formula & space group & system & theory & remark & calculated band gap [eV] & expt. \\
\hline
AlNb3O6 & P6322 & - & DD-RSH-CAM with spin-orbit coupling & - & 2.12 & - \\
BaNiGe & Pnma & (100) surface, 8.8 Å film & DFT-HSE06 & - & 0.00 & - \\
InIrNb & P-62m, hexagonal & - & DFT-HSE06 & - & 0.00 & - \\
Ba₃O₅Rh & P4/mbm, tetragonal & - & DFT-HSE06 & - & 1.20 & - \\
AsFr₃ & P6₃/mmc, hexagonal & (0001) facet, d_slab = 5.7 Å & HISS & - & 0.24 & - \\
BAl4PSb4 & R3m & - & DFT-HSE06 & doubtful & 0.40 & - \\
F₃N₂Pd₂ & C2/m, monoclinic & - & DFT-HSE06 & - & 0.80 & - \\
CdO₁₀P₂V₂ & Fdd2, orthorhombic & - & DFT-HSE06 & - & 3.21 & - \\
MoTa₄ & I4/m, tetragonal & - & DFT-HSE06 & - & 0.00 & - \\
Ir3Rh & Pm-3m & (111) surface, 4.4 Å film & r2SCAN+SOC & - & 0.00 & - \\
BiO₆RuY & P-31c, trigonal & - & DFT-r2SCAN & - & 0.00 & - \\
Ba₂CuS₅U & Cmc2₁, orthorhombic & - & r2SCAN+rVV10 & - & 0.20 & - \\
Tm₂O₂Se (thulium oxyselenide) & P-3m1, trigonal & constrained to the Tm₂O₂S lattice & DFT-r2SCAN & - & 0.00 & - \\
SnS2O8 & C2/m & at 2 GPa & GW (G₀W₀@HSE06) & - & 6.44 & - \\
AlAs₃GaIn₂Sb & P1, triclinic & - & DFT-PBEsol & - & 0.15 & - \\
AgBr₅Pb₂ & C2/c, monoclinic & - & DFT-HSE06 & - & 3.01 & - \\
CeI₆Na₂ & R-3, rhombohedral & - & DFT-HSE06 & - & 1.92 & - \\
AgAl₂CuS₂Se₂ & P1, triclinic & - & GW (G₀W₀@r2SCAN) & - & 2.31 & - \\
Na2(C3H6O4SCl)2·H2O & C2/c & - & DFT-HSE06 & - & 6.66 & - \\
Al₂Ru & Fddd, orthorhombic & - & HISS & - & 0.75 & band gap = 0.3 eV (polycrystal, 95% dense, Arrhenius fit of resistivity above 500 K) \\
AgIn₂LiSe₄ & I-4, tetragonal & +1% isotropic strain within the (100) plane & DFT-HSE06 & - & 1.76 & - \\
C2HgN2S2 & C2/m & at 1 GPa & optPBE-vdW & - & 2.06 & - \\
Rb₅Te₅U & C2/m, monoclinic & - & DFT-HSE06 & - & 1.08 & - \\
GaMg₄Sn & P4/mmm, tetragonal & - & DFT-PBEsol & - & 0.00 & - \\